Computed values

We ran DFT-r2SCAN on HfCrSb<sub>4</sub> [Cm, no. 8] and found that its Hf 5d electron count per atom (filled states) is 3.3, its occupied Hf 5d band centre relative to E<sub>F</sub> is -2.44 eV, its Cr 3d electron count per atom (filled states) is 5.0, its occupied Cr 3d band centre relative to E<sub>F</sub> is -2.08 eV, its Sb 5s electron count per atom (filled states) is 1.7 and its occupied Sb 5s band centre relative to E<sub>F</sub> is -9.32 eV.
We ran r2SCAN+rVV10 with HSE06 band edges on the F<sub>Te</sub> defect in BaAl<sub>2</sub>Te<sub>4</sub> [P4/nbm, no. 125] and found that its (0/+) thermodynamic transition level above the valence band edge is 1.80 eV, its (0/+) thermodynamic transition level below the conduction band edge is 0.45 eV, its (-/0) thermodynamic transition level above the valence band edge is 2.12 eV and its (-/0) thermodynamic transition level below the conduction band edge is 0.14 eV.
We ran DFT-r2SCAN on a neutral Ti vacancy (site 3 of 3) in ZrTi3NbN5 [R3m] (40-atom cell) and found that its average outward displacement of the defect's nearest neighbors is 0.081 Å.
We ran MEAM (force field) on NiMn [P2/m, no. 10] and found that its mean atomic volume is 11.7 A^3/atom. In the lab, NiMn (P4/mmm) shows a volume of 11.89 Å³/atom (diffraction).
We ran optPBE-vdW on Bi substituting for Sn (site 4 of 6) in AuCuInSn3 [P3m1] (1 in 18) (remark: doubtful: it includes the strain energy of another functional's geometry) and found that its substitutional energy is 0.17 eV.
When K<sub>2</sub>Zn(CN)<sub>4</sub> (dipotassium tetracyanozincate) [Fd-3m, no. 227] is calculated with r2SCANh, the mean atomic volume is 22.2 A^3/atom. Experiment gives K2Zn(CN)4 (Fd-3m) a volume of 22.41 Å³/atom (diffraction).
When α-quartz-type ferric orthophosphate (at 300 K) is calculated with r2SCAN+U, the heat capacity at constant volume (C<sub>v</sub>) is 1.96 MJ/(m³ K).
We ran DFT-r2SCAN on the thulium/gallium phosphide (100) metal-semiconductor junction and found that its interface energy per unit area is -3.23 J m-2.
When Hf<sub>2</sub>SnC (hafnium tin carbide) [R3m, no. 160] is calculated with DFT-r2SCAN, the EFG V<sub>zz</sub> (Sn) is -28.7 ×10²¹ V/m², the asymmetry parameter η of the Sn EFG tensor is 0.00, the EFG V<sub>zz</sub> (C) is 0.08 ×10²¹ V/m² and the asymmetry parameter η of the C EFG tensor is 0.00.
We ran r2SCAN0 on TbIG (TbIG) and found that its aggregate shear modulus is 85.0 GPa, its E (polycrystalline average) is 220 GPa, its Poisson's ratio of a randomly oriented polycrystal is 0.295, its C<sub>11</sub> is 296 GPa, its C<sub>12</sub> is 121 GPa and its C<sub>13</sub> is 121 GPa.
We ran DFT-HSE06 on CrRh4 [I4/mmm] and found that its calculated band gap is 0.00 eV.
We ran DFT-r2SCAN on Ca<sub>2</sub>MgPtAl<sub>3</sub>Ge<sub>2</sub> [Amm2, no. 38] and found that its CIELAB lightness is 78, its a* is 3, its colour coordinate b* is 0.00 and its chroma (C*<sub>ab</sub>) is 3.
When the Er<sub>Bi</sub> defect in α-Bi<sub>2</sub>O<sub>2</sub>(SeO<sub>3</sub>) [Aem2, no. 39] (site 8d at 0.11 0.09 0.47) is calculated with r2SCAN+rVV10 with HSE06 band edges, the unpaired electron count excluding 4f shells at charge +3 is 1, the unpaired electron count excluding 4f shells at charge +2 is 0.00 and the unpaired electron count excluding 4f shells at charge 0 is 0.00.
When Ba<sub>2</sub>AuAs [Fm-3m, no. 225] (at 300 K) is calculated with r2SCAN+rVV10, the cubic force at classical thermal amplitudes (% of harmonic) is 23, the four-phonon share of heat-carrying phonon scattering in per cent is 14 and the percent of lattice heat conduction due to interband phonon tunneling is 8.
When Tl<sub>4</sub>V<sub>2</sub>O<sub>7</sub> (thallium pyrovanadate) [P-3m1, no. 164] is calculated with DFT-r2SCAN, the average partial charge on thallium by Bader partitioning is 0.78 e, the average partial charge on vanadium by Bader partitioning is 2.23 e and the average partial charge on oxygen by Bader partitioning is -1.08 e.
When Mn<sub>6</sub>Ge<sub>2</sub>N [P-4m2, no. 115] is calculated with DFT-r2SCAN, the average volume of manganese atoms by Bader partitioning is 12.2 Å³, the average volume of germanium atoms by Bader partitioning is 20.2 Å³ and the average volume of nitrogen atoms by Bader partitioning is 9.9 Å³.
When Ca<sub>6</sub>Sn<sub>2</sub>O [Fm-3m, no. 225] is calculated with DFT-r2SCAN, the B/G is 1.12, the speed of longitudinal sound waves is 5.28 km/s, the transverse speed of sound is 3.37 km/s, the mean acoustic wave velocity is 3.70 km/s, the Debye temp. is 370 K and the minimum lattice thermal conductivity is 0.75 W/mK.
We ran DFT-r2SCAN on Co<sub>12</sub>Ni<sub>9</sub>Te<sub>4</sub> [Cmcm, no. 63] and found that its largest atomic magnetic moment is 2.09 μB, its volume magnetization μ<sub>0M</sub> is 0.89 T, its absolute spin polarisation at the Fermi level is 33 % and its energy gain of the FM state over the most stable alternative spin configuration is 15 meV per magnetic atom.
We ran DFT-r2SCAN on Fe3CoB4 [Pm] and found that its largest atomic magnetic moment is 2.13 μB, its volume magnetization μ<sub>0M</sub> is 0.00 T, its absolute spin polarisation at the Fermi level is 0.00 % and its energy gain of the FM state over the most stable alternative spin configuration is -44 meV per magnetic atom.
We ran DFT-HSE06 on a disordered solid solution of Zn<sub>0.375</sub>Cu<sub>0.625</sub>WO<sub>4</sub> [P2/c, no. 13] (remark: The cell didn't keep the structure that is given, since it was strained by 5%, so its values are those of a distorted form) and found that its calculated band gap is 3.30 eV.
When the Ag<sub>i</sub><sup>×</sup> defect in Au<sub>5</sub>Ag<sub>4</sub> [I4/mmm, no. 139] (27-atom cell) is calculated with DFT-PBEsol, the near-Fermi-level density of states (DOS, window half-width ≈ 0.4 eV) is 0.288 states/eV per atom.
We ran DFT-r2SCAN on Hf<sub>2</sub>Ir<sub>2</sub>Sn [P4/mbm, no. 127] and found that its ρλ along the worst axis is 55.1 ×10⁻¹⁶ Ω m².
When Al<sub>3</sub>O<sub>4</sub>F [Cc, no. 9] is calculated with DFT-r2SCAN, the m<sub>e</sub>* (DOS) is 0.42 m0, the electron effective density of states (Nc) at 300 K is 6.8e+18 per cm³, the energy difference between the first and second conduction bands is 2.67 eV, the hole mass is 3.6 m0, the density-of-states mass m<sub>d</sub>* for holes is 3.6 m0 and the VB effective density of states at 300 K is 1.7e+20 per cm³.
We ran DFT-r2SCAN on vasilite (Pd<sub>16</sub>S<sub>7</sub>) and found that its average self-force constant of Pd is 125 N/m and its average self-force constant of S is 173 N/m.